* MnCuP (R-3m): DFT (r2SCAN) largest atom-resolved magnetic moment 3.64 μB, volume magnetization μ_0M 0.00 T, min(E_non-FM) − E_FM -374 meV per magnetic atom
* InSiP3 (Pnma), at 600 K: DFT (r2SCAN) lattice thermal conductivity κ_L of an individual 100 nm crystallite along the a axis 1.5 W/(m·K), κ_L along b in a single 100 nm grain 2.1 W/(m·K), lattice contribution to the thermal conductivity along c within one grain of size 100 nm 0.75 W/(m·K)
* L12 NbRh₃ (100) deposited on tetragonal TiAlN₂ (001) [rock salt (100)]: r2SCAN+rVV10 work of separation per unit area 3.55 J/m^2, shortest interatomic distance across the interface 2.27 angstrom, work function of NbRh₃ minus that of TiAlN₂ 3.03 eV
* Ag2GeO3 (Cmc21), (100) surface, 14.5 Å film: DFT (PBEsol) E_vac − E_CBM 5.34 eV
* orthorhombic Cd1 Fr2 Te2 (Ibam): r2SCAN+SOC volume 48.1 Å3/atom
* tetragonal Cu6 Ge2 Y1 (P4/mmm): DFT (r2SCAN) density of states at the Fermi level 0.34 per eV per atom
* rhombohedral La3 O6 Sc1 (R3̄), CB electrons: r2SCAN+SOC maximum power factor per unit relaxation time (PF/τ) at 300 K 11 ×10¹⁰ W/(m K² s), maximum power factor per unit relaxation time (PF/τ) at 600 K 19 ×10¹⁰ W/(m K² s), maximum power factor per unit relaxation time (PF/τ) at 900 K 24 ×10¹⁰ W/(m K² s)
* tetragonal Ca1 N2 Sn1 (I4̄2d): DFT (LDA) hole effective mass (harmonic mean over directions) 0.676 m_0
* cubic Br15 Mn1 Pa6 (Im3̄m): r2SCAN+U+rVV10 on-site magnetic moment m_Mn -1.13 μB, on-site magnetic moment m_Pa 0.84 μB
* Ca2N2At (C2/c): DFT (r2SCAN) mean Bader charge on calcium atoms 1.44 e, mean Bader charge on nitrogen atoms -1.04 e, mean Bader charge on astatine atoms -0.81 e
* orthorhombic Ge1 P4 Rb4 Se12 (Pca2₁): B3LYP (remark: it relaxed far from the starting structure) volume 36.6 Å3/atom; vs expt.: volume = 30.18 Å³/atom (293 K, diffraction)
* cubic Al1 Ti2 V1 (Fm3̄m): DFT (r2SCAN) bulk modulus B_0 120 GPa
* orthorhombic La6 Ni3 Sn14 (Pmm2): DFT (r2SCAN) density of states at the Fermi level 0.38 per eV per atom
* monoclinic cesium hydrogen selenate (P2₁/c): DFT (r2SCAN) Pugh ratio (K/G) 2.06, longitudinal elastic wave velocity (v_l) 2.69 km s⁻¹, shear sound velocity 1.46 km s⁻¹, average elastic wave velocity v_m 1.63 km s⁻¹, Debye temperature θ_D 187 K, theoretical minimum κ_L 0.46 W/(m·K)
* tetragonal Ca1 In1 O1 Y2 (P4/mmm): DFT (r2SCAN) CIELAB lightness L* 79, color coordinate a* -4, CIELAB b* 6, metric chroma C*_ab 7
* rhombohedral ordered In₀.₈Ga₀.₂P₀.₆As₀.₄ (R3m): DFT (PBEsol) Voigt–Reuss–Hill shear modulus 31.16 GPa, VRH Young's modulus 80.35 GPa, C11 109.1 GPa, C12 42.60 GPa, C13 36.32 GPa, C33 123.2 GPa
* hexagonal Hf6 Ru1 Sb2 (P6̄2m): DFT (r2SCAN) bulk modulus B_0 133 GPa
* cubic AlSb (100)/rhombohedral NaLuS₂ (101̄4) heterostructure: r2SCAN+rVV10 with HSE06 band edges band offset VBM(AlSb) − VBM(NaLuS₂) 2.24 eV, band offset CBM(AlSb) − CBM(NaLuS₂) 0.55 eV
* hexagonal zirconium (P6₃/mmc): DFT (r2SCAN) mean Zr Bader volume 23.5 Å3
* chalcopyrite BeSiAs2 (I-42d), temperature: 300, mass of: As, mass: 121.8: Boltzmann equation in r2SCAN+rVV10, with As's mass set to 121.8 relative coherence contribution to the lattice thermal conductivity at 300 K (BTE, r2SCAN, one element's mass changed) 0.32 %, four-phonon scattering fraction for heat-carrying modes at 300 K from the Boltzmann transport equation with r2SCAN and an altered atomic mass for one element 17.1 %, phonon MFP at 50% κ_L accumulation at 300 K from the r2SCAN BTE with the atomic mass of one element modified 328.2 nm, lattice thermal conductivity along the a axis at 300 K from the Boltzmann transport equation in r2SCAN with the atomic mass of one element changed 117.24 W/(m·K), phonon thermal conductivity along the b axis at T = 300 K from r²SCAN Boltzmann transport calculations with the mass of one atomic species modified 117.24 W/(m·K), lattice thermal conductivity along the c axis at 300 K (BTE, r2SCAN, one element's mass modified) 118.01 W/(m·K)
* monoclinic Ac2 Cs2 O6 Pu1 (C2/m): DFT (r2SCAN) m_e*[100] 4.7 m_0, electron effective mass along the b axis 4.9 m_0, electron effective mass perpendicular to the ab plane 20 m_0
* tetragonal Mg2 Se2 Te1 Zn1 (I4̄m2): vdW-DF2 calculated smallest valence-to-conduction band gap at the same k-point 1.714 eV
* monoclinic Eu1 I4 Sn1 (P2/m): r2SCAN+rVV10 hole effective mass along [010] 9.3 m_0
* monoclinic Ba1 Bi2 O4 (C2/m): r2SCAN+rVV10 u_rms(O) along a at 298 K 0.143 angstrom, √⟨u_b²⟩ of O at 298 K 0.102 angstrom, u_rms,∥c(O, 298 K) 0.124 angstrom
* triclinic C₁₄H₂₃NO₂ (P1̄): r2SCAN+rVV10 volume 8.4 Å3/atom
* hexagonal In1 O2 Ti4 Zn1 (P6̄m2), biaxial ε_∥ = +1.2%, (101̄0) plane: PET-OMAD-S (machine-learned potential) wavenumber of the lowest-lying optical phonon at the Brillouin zone centre (negative if imaginary) 71.71 1/cm
* trigonal Al2 Mg2 S5 (P3̄m1): r2SCAN+rVV10 and r2SCAN frequency of the strongest IR mode 364 1/cm, integrated IR intensity (strongest peak) 1602 km/mol, sum of infrared (IR) band intensities 4219 km/mol, largest ω_LO among the polar modes 596 1/cm
* monoclinic Cd2 Hg1 Se3 (Cc): r2SCAN+rVV10 occupation n_5d per Hg atom 10, mean energy of the filled mercury 5d states measured from the valence band edge -6.33 eV, occupation n_4d per Cd atom 10, mean energy of the filled cadmium 4d states measured from the valence band edge -8.02 eV, occupation n_4p per Se atom 5.1, mean energy of the filled selenium 4p states measured from the valence band edge -2.18 eV
* monoclinic MoO2 (P21/c): HSEsol lattice constant a 5.485 angstrom, lattice parameter b 4.830 angstrom, unit-cell parameter c 5.584 angstrom, beta 120.04 degrees; vs expt.: a = 4.86, c = 2.79 Å (distorted rutile, rutile-type subcell of distorted form, on the paper's own axes)
* monoclinic ordered ZnS₀.₅Se₀.₂₅Te₀.₂₅ (Pm), As_S (site 1 of 2), -2.4% biaxial strain in the (001) plane ({10-10} of the parent hexagonal lattice), 1 in 8 substituted: N12 (remark: doubtful: it includes the strain energy of another functional's geometry) substitution energy 1.98 eV
* orthorhombic Al1 Y2 Zn3 (Imm2): DFT (r2SCAN) Y-4d N(E_F) per eV per Y atom 1.41, Zn-3d N(E_F) per eV per Zn atom 0.017, Al-3p N(E_F) per eV per Al atom 0.37
* Ca2Pt3ZnAl4 (P-4m2): DFT (r2SCAN) intensity reflection coefficient at 450 nm 63 %, intensity reflection coefficient at 550 nm 72 %, intensity reflection coefficient at 633 nm 72 %, intensity reflection coefficient at 650 nm 72 %